DFT results

## In₂MgN₄Si (space group Pna2₁)
DFT-r2SCAN results
formation energy: -0.68 eV atom⁻¹

## CuLa₄O₁₂Rh₂Zn (space group P-1)
DFT-r2SCAN results
formation energy: -2.41 eV atom⁻¹

## CuGaSeTe (space group I212121)
DFT-PBEsol results
formation energy: -0.34 eV atom⁻¹

## Al₂PdPt (space group Fm-3m)
DFT-r2SCAN results
formation energy: -0.98 eV atom⁻¹

## BeCd₃Se₄ (space group P-43m)
r2SCAN+rVV10 results
formation energy: -0.74 eV atom⁻¹

## S₂Se₂TiW (space group P3m1)
r2SCAN+D3(BJ) results
formation energy: -1.02 eV atom⁻¹

## PbZnSe2 (space group P4/mmm)
DFT-r2SCAN results
formation energy: -0.10 eV atom⁻¹

## Au₃Sb (space group Pm-3m)
DFT-r2SCAN results
formation energy: 0.12 eV atom⁻¹

## Fr₂I₆KYb (space group Fm-3m)
r2SCAN+rVV10 results
formation energy: -1.59 eV atom⁻¹

## F₂FrH (space group I4/mcm)
DFT-r2SCAN results
formation energy: -2.37 eV atom⁻¹

## F₆InVZn (space group P312), ferromagnetically ordered
DFT (LDA) results
formation energy: -2.75 eV atom⁻¹

## Y10PN (space group P2/m)
AM05 results
remark: doubtful: it includes the strain energy of another functional's geometry
formation energy: -0.53 eV atom⁻¹

## LaO₆TiV (space group Cm)
DFT-r2SCAN results
formation energy: -3.18 eV atom⁻¹

## Mg₂S₄SeTeZn₄ (space group Cm)
MACE-MPA-0 (machine-learned potential) results
formation energy: -0.90 eV atom⁻¹

## CO₄Zr (space group P2₁/c)
r2SCAN+rVV10 results
formation energy: -2.52 eV atom⁻¹

## NbRu₂Ti (space group Fm-3m)
r2SCAN+rVV10 results
formation energy: -0.53 eV atom⁻¹

## HfO₇RuTa (space group P2₁/c)
r2SCAN+rVV10 results
formation energy: -2.59 eV atom⁻¹

## Cl₄Eu (space group C2/m)
r2SCAN+rVV10 results
formation energy: -1.84 eV atom⁻¹

## GeO₃Zn (space group C2/c)
DFT-r2SCAN results
formation energy: -1.74 eV atom⁻¹

## Ba₃Sb₃Sc (space group P2₁/c)
r2SCAN+rVV10 results
formation energy: -1.27 eV atom⁻¹

## Mn2Co4Pd (space group R3m)
DFT-PBEsol results
formation energy: 0.10 eV atom⁻¹

## LiGe2P3 (space group Imm2)
DFT-r2SCAN results
formation energy: -0.22 eV atom⁻¹

## CdCu₂SiTe₄ (space group Pc)
DFT-r2SCAN results
formation energy: -0.22 eV atom⁻¹

## low clinoferrosilite (FeO₃Si)
r2SCAN+U results
formation energy: -2.48 eV atom⁻¹
experiment: formation enthalpy -2387.2 kJ/mol for Fe2Si2O6 (clinoferrosilite, 298 K)

## S₄Se₄Sn₃W (space group Pm)
SCAN+rVV10 results
remark: doubtful: it includes the strain energy of another functional's geometry
formation energy: -0.38 eV atom⁻¹

## ZrMnRh4Zn2 (space group P4/mmm)
DFT-r2SCAN results
formation energy: -0.67 eV atom⁻¹

## GaSb (space group Fm-3m)
DFT-HSE06 results
remark: doubtful: it includes the strain energy of another functional's geometry
formation energy: 0.06 eV atom⁻¹
experiment: GaSb (F-43m): formation enthalpy -41.9 kJ/mol

## Ag4SbTe4 (space group C2/m)
r2SCAN+rVV10 results
formation energy: -0.01 eV atom⁻¹

## BaCe₂N₅Np (space group Immm)
DFT-r2SCAN results
formation energy: -1.44 eV atom⁻¹

## BaCuFS (space group P4/nmm)
RPBE results
formation energy: -1.97 eV atom⁻¹

## AgGa₂LiTe₄ (space group I-4)
r2SCAN+rVV10 results
formation energy: -0.51 eV atom⁻¹

## CrB-type NiPr
LAK results
formation energy: -0.14 eV atom⁻¹
experiment: formation enthalpy -56.2 kJ/mol (298 K, high temperature calorimetry)